Computed values

| Compound | Symmetry | Theory | Result | experiment |
|---|---|---|---|---|
| Sb5 Sc6 Se1 | C2/m, #12 | r2SCAN meta-GGA | theoretical density 5.39 g/cc; energy relative to competing phases 3 meV/atom; cohesive energy of the solid 4.53 eV/atom; density of states at the Fermi level 0.229 per eV per atom | - |
| rock-salt MgS | Fm-3m, #225 | r2SCAN+rVV10 | average volume per atom 17 Å³ per atom | volume 17.61 Å³/atom (diffraction) |